First-principles data

At the r²SCAN level, CaRuIrP2 in I-4m2 shows a free-carrier plasma energy without interband screening of 3.90 eV, a lowest of the three principal unscreened plasma energies of 3.60 eV, an energy of the lowest plasmon mode of 2.74 eV, an above-plasmon transparency window width of 0.00 eV, a solar absorptance α_s (opaque) of 50 % and a daylight transmittance of a 10 nm film of 28 %.
According to DFT-LDA, Sb2Al2N3P in P3m1 has a ΔH_f of -0.54 eV atom⁻¹.
According to r²SCAN, SrMg11Al in C2/m, #12 has an unscreened plasma frequency of 4.42 eV, a √⟨v_F²⟩ of 6.69 ×10⁵ m/s, a ρ_0λ product of 18.0 ×10⁻¹⁶ Ω m², a smallest principal plasma frequency of 4.00 eV, a maximum plasma frequency of 5.05 eV and a product of bulk resistivity and mean free path (ρ_0λ) along the optimal axis of 14.6 ×10⁻¹⁶ Ω m².
According to r²SCAN+rVV10, K2Na3TlI6 in C2/m, #12 has an average atomic basin volume of potassium from Bader analysis of 22.3 Å3, an average atomic basin volume of sodium from Bader analysis of 10.5 Å3, an average atomic basin volume of thallium from Bader analysis of 33.6 Å3 and an average atomic basin volume of iodine from Bader analysis of 56.7 Å3.
At the HSE level, cubic InP(110) on cubic ZnTe(110) shows a valence band offset (film relative to the substrate) of -0.41 eV.
According to r²SCAN, Ba2Pd4In5 in Fmmm, #69 has an imaginary dielectric function ε_2 (interband only) at 3 eV of 8.4 and an imaginary dielectric function ε_2 (interband only) at 5 eV of 4.4.
According to r²SCAN+rVV10, HgMnAl4Se8 in P-4, #81 has an average atomic basin volume of mercury from Bader analysis of 25.5 Å3, an average atomic basin volume of manganese from Bader analysis of 15.3 Å3, an average atomic basin volume of aluminum from Bader analysis of 6.3 Å3 and an average atomic basin volume of selenium from Bader analysis of 35.7 Å3.
At the r²SCAN level, MgPd8Au2 in C2/m, #12 shows a principal EFG component V_zz at the Mg site of 0.11 ×10²¹ V/m², an asymmetry parameter η of the Mg EFG tensor of 0.10, an absolute value of eQV_zz/h at the magnesium nucleus of 0.537 MHz and a highest nuclear quadrupole resonance frequency of magnesium of 0.161 MHz.
At the PBEsol+DMFT level, Ni5InP in P4/mmm, #123 shows a largest paramagnetic-state d-shell local moment at long times of 0.052 μB, a largest instantaneous d-shell moment m_inst of 0.985 μB and a quasiparticle mass renormalization of 1.366.
At the HSE06 + SOC level, ThSiSe in I4/mmm, #139 shows an intrinsic S at T = 600 K (DOS scattering model) of 24 uV/K and an intrinsic S at T = 900 K (DOS scattering model) of 26 uV/K.
At the r²SCAN and r²SCAN+rVV10 level, β-KBiS2 shows a static dielectric constant ε_0 of 41.0.
At the r²SCAN+U level, FePdF4 in C2/m, #12 shows a computed band gap of 1.03 eV.
According to HSE06 + SOC, hole carriers in SbO2 in Pnna, #52 has a thermopower S with 1e+18 carriers/cm³ at 600 K of 739 uV/K, a thermopower S with 1e+19 carriers/cm³ at 600 K of 541 uV/K, a thermopower S with 1e+20 carriers/cm³ at 600 K of 343 uV/K and a thermopower S with 1e+21 carriers/cm³ at 600 K of 150 uV/K.
At the HSE level, Cs5AgPoO2 in P4/mmm, #123 shows a computed smallest direct gap of 2.14 eV, a computed E_g (with SOC) of 1.80 eV and a computed lowest direct energy gap with spin–orbit effects of 1.81 eV.
At the HSE level, the O 1s XPS peak of pyroxene-type BiGaO3 shows an electron binding energy with the valence band edge E_v taken as zero of 527.37 eV.
According to r²SCAN, Ra3OsO7 in P4/mbm, #127 has an E_above_hull of 9 meV per atom, an atomization energy per atom of 5.09 eV atom⁻¹, a ρ of 8.72 g/cm³ and a formation enthalpy with spin-orbit coupling of -2.149 eV atom⁻¹.
According to r²SCAN, ZrPtAl2 in Pnma, #62 has an imaginary dielectric function ε_2 (interband only) at 0.5 eV of 32, an imaginary dielectric function ε_2 (interband only) at 0.75 eV of 29, an imaginary dielectric function ε_2 (interband only) at 1 eV of 28, an imaginary dielectric function ε_2 (interband only) at 1.25 eV of 30, an imaginary dielectric function ε_2 (interband only) at 1.5 eV of 29 and an imaginary dielectric function ε_2 (interband only) at 2 eV of 27.
According to r²SCAN+rVV10 shifted to the HSE06 gap, C15H12N2O2 in P21, #4 has a static refractive index n(0) of 1.87, an optical permittivity ε_opt of 3.48, an optical constant n at 589 nm of 1.95, a double refraction at long wavelengths of 0.465, a double refraction for 589 nm light of 0.574 and an Abbe number of 13.
At the r²SCAN+rVV10 level, Rb2PdBi2 in Cmcm shows an E_above_hull of 0.0 meV per atom, an atomization energy per atom of 2.70 eV atom⁻¹, a ρ of 6.37 g/cm³ and a formation enthalpy with spin-orbit coupling of -0.453 eV atom⁻¹.
At the r²SCAN-L level, WPd2 in Immm (+2% biaxial strain in the (001) plane) shows a volume of 15.5 Å³/atom.
At the r²SCAN level, Na5SiP3 in P21/c, #14 shows a modulus of elasticity in shear of 19 GPa and a Young's modulus (Y) of 48 GPa.
According to HSE, GaN has a N_v*K* for holes (HSE06) of 1.7, a HSE06 hole effective mass along the lightest direction of 1.46 m_e, a maximum effective mass of holes over all directions with the HSE06 hybrid functional of 1.53 m_e, a minimum same-k energy spacing between the topmost valence band and the next near the valence band maximum in HSE06 of 0.01 eV, an assured hole complexity factor calculated with the HSE06 hybrid functional of 1.7 and an assured m*_DOS,h (HSE06) of 2.07 m_e.
According to r²SCAN, NbWMo2 in P4/mmm, #123 has a bulk modulus K of 261 GPa.
According to r²SCAN, CaAgGa2Si in Imm2 has a computed band gap of 0.00 eV.
According to r²SCAN, KBaPS4 in Pnma, #62 has a ΔH_f of -1.40 eV atom⁻¹.
According to HSE, CaAg2F5 in Pbcn, #60 has a size of the largest magnetic moment inside any silver atomic sphere of 0.32 μB and a size of the largest magnetic moment inside any fluorine atomic sphere of 0.13 μB.
According to r²SCAN+rVV10, amorphous Ge17Sb50Se33 (at.%) (remark: a learned potential made the glass; this method failed its lab check; its conductivities tend to be low) has a thermal conductivity (Allen-Feldman, 300 K) of 0.157 W/m-K and a coefficient of thermal diffusivity at room temperature of 0.118 mm²/s.
At the r²SCAN+rVV10 level, Y2NiSnSe6 in C2/m, #12 shows a largest atomic magnetic moment of 1.34 μB, a saturation magnetic polarisation J_s of 0.00 T and an E(lowest non-FM order) − E(FM) of -25 meV per magnetic atom.
According to r²SCAN, PtGaAlO5 in Cc, #9 has a computed smallest direct gap of 2.20 eV.
At the r²SCAN+rVV10 with HSE06 band edges level, F-43m ZnSe(110) on Pnma SrZrO3(001) shows a valence band offset (film relative to the substrate) of 2.64 eV and a conduction band offset (film relative to the substrate) of -0.326 eV.
According to r²SCAN, a (110) slab of Ti2CO (t ≈ 8 Å, outermost Ti atoms replaced with Mn) (remark: doubtful) has an E_vac − E_F of 3.87 eV.
At the HSEsol level, 1T-TiTe2 shows a computed band gap of 0.00 eV. In the lab, it shows a band gap of 0 eV (metallic, no gap).